First-principles data

| crystal | symmetry | theory | result | experimental value |
|---|---|---|---|---|
| ZrV2O7 | R-3 | DFT (r2SCAN) | ω_max(Γ) without LO-TO splitting 1018 cm⁻¹; position of the strongest Raman peak between 700 and 1400 cm⁻¹ 797 cm⁻¹; Raman efficiency of the most intense line between 700 and 1400 cm⁻¹ 998.1 10⁻⁹ per cm and steradian; area of the dominant Raman band in the 700–1400 cm⁻¹ window normalised to the whole-spectrum area 57 %; total Raman dS/dΩ (non-LO modes, 700–1400 cm⁻¹) 1284.9 10⁻⁹ per cm and steradian | ZrV2O7 (Pa-3): highest zone-centre phonon = 1023 cm⁻¹ (powder, 295 K, Raman) |
| TiN3 | P4/mmm | DFT (r2SCAN) | ω_max(Γ) without LO-TO splitting 2165 cm⁻¹; min. optical phonon freq. 233 cm⁻¹; r.m.s. frequency √⟨ω²⟩ of the vibrational modes 704 cm⁻¹ | - |